Crystal, Symmetry, Case, Theory, Remark, Cell volume per atom [Å3/atom], observed
VMoGe4, C2/m, -, HSE12, -, 14, -
Sr2PBr, I41/amd, -, GGA-PBEsol, -, 30, -
Ca2Mn2SbAsH2, P4mm, 1 + 1 superlattice, GGA-PBEsol, not the ground state, 16, -
AgTlSe2, R-3m, -, MACE-MPA-0 (machine-learned potential), -, 24, AgTlSe2 (P-31m): volume 28.01 Å³/atom (diffraction)
CrSi2, I4/mmm, -, r²SCAN, -, 12, CrSi2 (P6422): volume 12.02 Å³/atom (diffraction)
Y3Mg5, Cmmm, -, r²SCAN, -, 26, -
SnF2, Cc, -, r2SCAN+rVV10, -, 17, SnF2 (P212121): volume 18.11 Å³/atom (diffraction)
Rb5TlC2O6F2, Pm, -, GGA-PBEsol, -, 18, -